Calculated properties

According to HSE06, Sr2YSbO6 in P21/c has a calculated band-gap energy of 5.78 eV. At the HSE12s level, the (110) surface of Sc2RuCo in Fm-3m (4.4 Å film) shows a calculated band-gap energy of 0.00 eV. According to HSE06, Fr2MnV2O6Br2 in Cmm2 has a calculated band-gap energy of 3.20 eV. According to HSE06, Ta2Co2GaSb in I-42d has a calculated band-gap energy of 1.44 eV. According to r2SCAN, Sr2GaSi in No. 38 has a calculated band-gap energy of 0.00 eV. At the LDA level, AlBP2 in R3m (at 2 GPa) shows a calculated band-gap energy of 0.44 eV. According to HSE06, K4CdAsP in No. 160 has a calculated band-gap energy of 1.39 eV. At the PBEsol+DMFT level, TiZrSeTe3 in No. 156 shows a calculated band-gap energy of 0.00 eV. At the r2SCAN+rVV10 level, GeSbSe in No. 164 shows a calculated band-gap energy of 0.00 eV. At the G0W0 with spin-orbit coupling level, Ba2WO4(O2) in No. 14 shows a calculated band-gap energy of 5.05 eV. In the lab, Ca2SnO4 (Pbam) shows a band gap of 5.05 eV. According to HSE06, Ca2SnO4 in No. 56 has a calculated band-gap energy of 4.77 eV. At the HSE06 level, Pd5SbAs in No. 123 shows a calculated band-gap energy of 0.00 eV. At the HSE06 level, K5AgP2 in No. 194 shows a calculated band-gap energy of 1.19 eV. At the r2SCAN level, Sr2PdZn4Ge3 in No. 115 shows a calculated band-gap energy of 0.00 eV. In experiments on unstrained ZnSnO3 (R-3), the band gap is 3.7 eV (powder, optical absorption). At the HSE06 level, ilmenite-type ZnSnO3 (+1.5% (0001) biaxial strain) shows a calculated band-gap energy of 3.16 eV. At the r2SCAN level, Sr5Cu2 in C2/c shows a calculated band-gap energy of 0.00 eV. At the HSE06 level, GaAl3PAs3 in R3m shows a calculated band-gap energy of 2.11 eV. At the DD-PBE0 level, Sr2SnO2SeS in No. 8 shows a calculated band-gap energy of 3.42 eV. At the PBEsol level, the (010) surface of HfNiGe in Pnma (5.7 Å film) shows a calculated band-gap energy of 0.00 eV. At the HSE06 level, Li4SrSb2 in No. 166 shows a calculated band-gap energy of 1.16 eV. According to PBE0+SOC, Pb6CdSe7 in I4/mmm has a calculated band-gap energy of 1.03 eV. According to HSE06, SrRuO4 in No. 88 has a calculated band-gap energy of 2.18 eV. According to HSE06, NaBaTiNbO6 in No. 216 has a calculated band-gap energy of 3.05 eV. At the HSE06 level, AgMgPO4 in P-1 shows a calculated band-gap energy of 3.59 eV.